First-principles data

Within DFT-r2SCAN, TiMnCo (Imma) is found to have a maximum local magnetic moment of 2.98 μ_B, a magnetization of 0.87 T, an abs((N_↑ − N_↓)/(N_↑ + N_↓)) at EF of 7 % and a magnetic energy difference ΔE = E_other − EFM (lowest-energy other order) of 77 meV per magnetic atom. Within r²SCAN+U+rVV10, GaH6O6V (No. 1) (remark: the magnetic order is undecided) is found to have a maximum local magnetic moment of 1.55 μ_B, a magnetization of 0.23 T and a magnetic energy difference ΔE = E_other − EFM (lowest-energy other order) of 0.0 meV per magnetic atom. Ca2Cl4Cu3O2 (No. 139) was studied in r²SCAN+rVV10, where its maximum local magnetic moment equals 0.50 μ_B, its magnetization equals 0.00 T and its magnetic energy difference ΔE = E_other − EFM (lowest-energy other order) equals -83 meV per magnetic atom. Heusler GeMnRh2 was studied in DFT-r2SCAN, where its maximum local magnetic moment equals 3.87 μ_B, its magnetization equals 1.06 T, its abs((N_↑ − N_↓)/(N_↑ + N_↓)) at EF equals 83 % and its magnetic energy difference ΔE = E_other − EFM (lowest-energy other order) equals 48 meV per magnetic atom. Experiment gives it a saturation moment per atom of 1.155 μB (saturation magnetisation). Cs2FeO5V (No. 46) was studied in r²SCAN+U, where its maximum local magnetic moment equals 3.70 μ_B, its magnetization equals 0.00 T and its magnetic energy difference ΔE = E_other − EFM (lowest-energy other order) equals -188 meV per magnetic atom. Within DFT-r2SCAN, O13V6 (No. 12) (remark: the magnetic order is undecided) is found to have a maximum local magnetic moment of 1.00 μ_B, a magnetization of 0.19 T, an abs((N_↑ − N_↓)/(N_↑ + N_↓)) at EF of 100 % and a magnetic energy difference ΔE = E_other − EFM (lowest-energy other order) of 0.0 meV per magnetic atom. Within DFT-r2SCAN, Mn4NbS8 (No. 8) is found to have a maximum local magnetic moment of 3.96 μ_B, a magnetization of 0.00 T and a magnetic energy difference ΔE = E_other − EFM (lowest-energy other order) of -9 meV per magnetic atom. Cr2NaO4 (No. 63) was studied in DFT-r2SCAN, where its maximum local magnetic moment equals 1.99 μ_B, its magnetization equals 0.00 T and its magnetic energy difference ΔE = E_other − EFM (lowest-energy other order) equals -11 meV per magnetic atom. F4Fe (No. 43) was studied in r²SCAN+U+rVV10, where its maximum local magnetic moment equals 3.18 μ_B, its magnetization equals 0.00 T and its magnetic energy difference ΔE = E_other − EFM (lowest-energy other order) equals -13 meV per magnetic atom. C4RuScY2 (No. 71) was studied in DFT-r2SCAN, where its maximum local magnetic moment equals 0.10 μ_B, its magnetization equals 0.02 T, its abs((N_↑ − N_↓)/(N_↑ + N_↓)) at EF equals 2 % and its magnetic energy difference ΔE = E_other − EFM (lowest-energy other order) equals 1 meV per magnetic atom. Within DFT-r2SCAN, Co2MgS4 (No. 166) is found to have a maximum local magnetic moment of 2.08 μ_B, a magnetization of 0.00 T, an abs((N_↑ − N_↓)/(N_↑ + N_↓)) at EF of 0.0 % and a magnetic energy difference ΔE = E_other − EFM (lowest-energy other order) of -118.6 meV per magnetic atom. Within DFT-r2SCAN, CrH2V (No. 10) is found to have a maximum local magnetic moment of 2.18 μ_B, a magnetization of 0.00 T, an abs((N_↑ − N_↓)/(N_↑ + N_↓)) at EF of 0.0 % and a magnetic energy difference ΔE = E_other − EFM (lowest-energy other order) of -150.9 meV per magnetic atom. Within DFT-r2SCAN, Hg2Sm (No. 191) (remark: 4f moments left out; the magnetic order is undecided) is found to have a maximum local magnetic moment of 0.12 μ_B, a magnetization of 0.03 T, an abs((N_↑ − N_↓)/(N_↑ + N_↓)) at EF of 24 % and a magnetic energy difference ΔE = E_other − EFM (lowest-energy other order) of 4 meV per magnetic atom. Ba3FeO5 (No. 140) was studied in DFT-r2SCAN, where its maximum local magnetic moment equals 2.82 μ_B, its magnetization equals 0.00 T and its magnetic energy difference ΔE = E_other − EFM (lowest-energy other order) equals -2 meV per magnetic atom. Within DFT-PBE, Mn5Ni2O12 (No. 2) is found to have a maximum local magnetic moment of 2.34 μ_B, a magnetization of 0.30 T and a magnetic energy difference ΔE = E_other − EFM (lowest-energy other order) of -104 meV per magnetic atom. Within DFT-r2SCAN, MnNa2O4Tl3 (No. 1) is found to have a maximum local magnetic moment of 3.06 μ_B, a magnetization of 0.00 T and a magnetic energy difference ΔE = E_other − EFM (lowest-energy other order) of -8 meV per magnetic atom.